According to r2SCAN+U, trigonal RbFeMo₂O₈ (space group P3̄, #147) has a Curie-Weiss temperature θCW of -10 K.
At the HSE06 with r2SCAN's spin-orbit shift level, a vertical BiTeCl/MoSi₂N₄ heterostructure of monolayers shows a computed band gap of MoSi₂N₄ of 2.40 eV and a computed band gap of BiTeCl of 1.54 eV.
At the r2SCAN meta-GGA level, orthorhombic Ca₂GeO₄ (space group Fddd, #70) shows a ΔHf of -2.78 eV atom⁻¹.
At the r2SCAN+U level, orthorhombic LiCrVO₄ (space group Imma, #74) shows a computed band gap of 1.03 eV.
According to r2SCAN meta-GGA, monoclinic InCr₃S₅ (space group C2/m, #12) has a Curie-Weiss temperature θCW of 28 K.
At the r2SCAN+DMFT at 600 K with a fixed double counting, paramagnetic level, orthorhombic TiTa₇Fe₄Ir₆Sn₈ (space group Pmm2, #25) shows a paramagnetic DMFT band gap of 0.0 eV, a largest equal-time local moment ⟨m_z²⟩^(1/2) from dynamical mean-field theory (DMFT) of 1.80 μ_B and a largest long-time local moment (z component, paramagnetic DMFT) of 0.83 μ_B.
According to r2SCAN+rVV10, TiTeSe (space group P3m1) has a C_abs/V of a small sphere in water (400–700 nm) of 16 μm²/μm³ and a C_abs/V of a small sphere in water (700–1350 nm) of 5.7 μm²/μm³.
According to r2SCAN meta-GGA, rhombohedral MgPt₄Ga₂Al (space group R3̄m, #166) has an electric field gradient Vzz at Mg of -0.06 ×10²¹ V/m², a quadrupole asymmetry parameter for magnesium of 0.00, an absolute value of the nuclear quadrupole coupling constant of magnesium of 0.271 MHz, a position of the highest-frequency peak in the magnesium NQR spectrum of 0.081 MHz, an electric field gradient Vzz at Ga of 7.52 ×10²¹ V/m² and a quadrupole asymmetry parameter for gallium of 0.00.
According to r2SCAN meta-GGA, La8RuIn3 (space group P63mc) has an absolute value of the nuclear quadrupole coupling constant of indium of 58.7 MHz and a position of the highest-frequency peak in the indium NQR spectrum of 9.55 MHz.
Experimentally, TiFe (Pm-3m) has a C11 of 310 GPa (B2 (CsCl type), ultrasonic resonance and velocity) and a C12 of 86 GPa (B2 (CsCl type), ultrasonic resonance and velocity). According to vdW-DF-cx, TiFe (space group Pm-3m) has a G_iso of 103 GPa, an aggregate Young's modulus of 266 GPa, a Poisson's ratio (polycrystalline average) of 0.288, a single-crystal elastic constant C11 of 414 GPa, a single-crystal elastic constant C12 of 106 GPa and a single-crystal elastic constant C13 of 106 GPa.
According to HSE06 hybrid DFT, Cs2S3 (space group Cmc21) has an ion-clamped dielectric constant of 3.52, an index of refraction of 1.88, a birefringence of 0.185, a sub-bandgap reflectance of 0.093 and an electronic part of the polarisability (αel) of 18.2 Å³ per formula unit.
According to r2SCAN meta-GGA, triclinic Sr₄Y₂(Se₂)(P₂Se₆)Se₄ (space group P1, #1) has a V/N of 30.6 A^3/atom.
At the r2SCAN meta-GGA level, HfCu8Au3 (space group R3m) shows a reflectance (λ = 450 nm) of 60 %, a reflectance (λ = 550 nm) of 58 %, a reflectance (λ = 633 nm) of 58 % and a reflectance (λ = 650 nm) of 59 %.
Experimentally, NaBa2Nb5O15 (phase not stated) has a refractive index of 2.218 (single crystal, along c, 298 K). Experimentally, NaBa2Nb5O15 (tungsten bronze) has a refractive index of 2.326 (in the basal plane). According to r2SCAN shifted to the HSE06 gap, tetragonal tungsten bronze NaBa₂Nb₅O₁₅ (space group P4bm, #100) has an index of refraction at 589 nm for light polarized perpendicular to the c-axis of 2.24 and a c-axis refractive index at 589 nm of 2.19.
At the r2SCAN meta-GGA level, a neutral molybdenum vacancy (V_Mo) in tetragonal Ti₂MoAl (space group P4/mmm, #123) (supercell size: 32 atoms, reference: pure elements) shows a ΔEf of 2.62 eV.
At the r2SCAN meta-GGA level, Hf2MnPt (space group P4/mmm) shows an unsigned on-site spin magnetic moment (Hf, w/ SOC) of 0.31 μ_B, an unsigned on-site spin magnetic moment (Mn, w/ SOC) of 3.14 μ_B and a net spin moment μS from a spin-orbit calculation of 2.13 μB per formula unit.
At the r2SCAN+rVV10 level, Fr2RbAlCl6 (space group Fm-3m) shows a ΔHf of -2.18 eV atom⁻¹.
According to r2SCAN meta-GGA, tetragonal Y₂ScIn₃ (space group P4/mmm, #123) has a reflectance (λ = 450 nm) of 58 %, a reflectance (λ = 550 nm) of 57 %, a reflectance (λ = 633 nm) of 59 % and a reflectance (λ = 650 nm) of 59 %.
At the r2SCAN meta-GGA level, trigonal MgPtAsO₆ (space group P3̄1c, #163) shows a computed band gap including spin-orbit coupling of 0.00 eV.
According to r2SCAN meta-GGA, tetragonal Y₂Sc₂CSb₂ (space group I4/mmm, #139) has a ΔHf of -1.10 eV atom⁻¹.
According to r2SCAN shifted to the HSE06 gap, tetragonal CsRb(N₃)₂ (space group I422, #97) has an index of refraction at 589 nm for light polarized perpendicular to the c-axis of 1.87 and a c-axis refractive index at 589 nm of 1.49.
According to PBEsol+SOC, the (001) surface of HfPo (space group Fm-3m) (11.9 Å film) has a WF of 3.54 eV.
At the r2SCAN+U level, Cs2ThPu3O12 (space group R-3) shows a mean Bader effective charge QB of Cs of 0.93 e, a mean Bader effective charge QB of Th of 2.80 e, a mean Bader effective charge QB of Pu of 2.71 e and a mean Bader effective charge QB of O of -1.07 e.
At the r2SCAN meta-GGA level, monoclinic La₃YCo (space group C2/m, #12) shows a DOS(EF) of 1.01 per eV per atom.
According to r2SCAN meta-GGA, Sr3Hf4N7 (space group P21/m) has a total magnetic moment per atom of 0.00 μB/atom.
At the r2SCAN meta-GGA level, a tungsten substitutional on tantalum (W_Ta) (site 3 of 3) in rhombohedral Ta₅V₂C₇ (space group R3̄m, #166) (20% W doping) shows a unit-cell parameter a of 3.096 Å, a c lattice constant of 52.69 Å, an average of the 6 shortest interatomic distances from the doping site of 2.172 Å and a volume change per atom of -1.111 %.
At the r2SCAN meta-GGA level, rhombohedral CuSb₃(PO₄)₆ (space group R3, #146) (at 600 kelvin) shows a phonon frequency below which 50% of the heat is carried of 59 cm⁻¹ and a phonon frequency below which 90% of the heat is carried of 267 cm⁻¹.
According to r2SCAN+rVV10 shifted to the HSE06 gap, CsSb (space group P212121) has a computed absorption onset relative to the band gap of 0.08 eV, an absorption coefficient at 589 nm from direct transitions of 11 per μm and a theoretical maximum power conversion efficiency of a 0.5 μm thick solar cell from direct absorption of 30.1 %.
According to r2SCAN meta-GGA, NaPb3 (space group Pm-3m) has a C_abs/V of a small sphere in water (400–700 nm) of 8.6 μm²/μm³ and a C_abs/V of a small sphere in water (700–1350 nm) of 2.5 μm²/μm³.
At the HSE06 hybrid DFT level, Al on Mg's site in Mg2HgCdSe4 (space group I-42m) shows an E(+/0) - E_VBM of 1.96 eV and an E_CBM - E(+/0) of 0.02 eV.
At the r2SCAN+rVV10 with HSE06 band edges level, K on La's site in KLaS2 (space group R-3m) shows a N_unpaired (q = 0) of 0.00, a N_unpaired (q = -1) of 1 and a N_unpaired (q = -2) of 0.00.
According to r2SCAN+rVV10, AgAuF₄(112) on Ge(111) has a work of separation W_sep of 2.23 J/m2, a shortest interfacial contact distance of 1.78 Å and an interface dipole of 1.44 eV.